## Na3CePa2Se6 [C2/m]
DFT-HSE06 results
theoretical bandgap energy: 0.00 eV

## HfTi3O8 [Immm, no. 71]
r2SCAN+D3(BJ)-ATM results
theoretical bandgap energy: 2.39 eV

## calcium ferrate(VI) (CaFeO4) [P2/c, no. 13]
DFT-r2SCAN results
theoretical bandgap energy: 1.02 eV

## Ga3Al3As2Sb4 [P3m1, no. 156]
DFT (LDA) results
theoretical bandgap energy: 0.00 eV

## BaCa3Zr4O12 [P4/mmm]
DFT-HSE06 results
theoretical bandgap energy: 4.71 eV

## C4H10Cl4MoO2 [Cc, no. 9]
r2SCAN+rVV10 results
theoretical bandgap energy: 0.48 eV

## ceria (CeO2), [110] axis strained uniaxially by +2.4%
DFT-HSE06 results
theoretical bandgap energy: 3.45 eV
experimental value: unstrained CeO2 (fluorite, Fm-3m): band gap 3.23 eV (diffuse reflectance)

## Cs2Se5 [C2/m, no. 12]
r2SCAN+rVV10 results
theoretical bandgap energy: 1.14 eV